Calculated properties

## GaN
PET-OMAD-S (machine-learned potential) results
remark: without LO-TO splitting
ω_max(Γ): 674 1/cm
experiment: highest zone-centre phonon = 692 cm⁻¹ (300 K, inelastic x-ray scattering)

## Ra2BaAg3P3 in P-62m, hexagonal
r²SCAN+rVV10 results
crystal density: 6.92 g/cm3
signed distance to the hull of all other phases (positive above): 17 meV per atom
E_coh: 3.66 eV atom⁻¹

## Na4TeI2 in R-3m
r²SCAN+rVV10 results
cell volume per atom: 36 Å³/atom

## fluorite-type CoSi2
r2SCAN results
resistivity ρ at 300 K: 9 μΩ cm
experiment: resistivity = 15 μΩ cm (single crystal, 298 K, high residual resistivity from defects)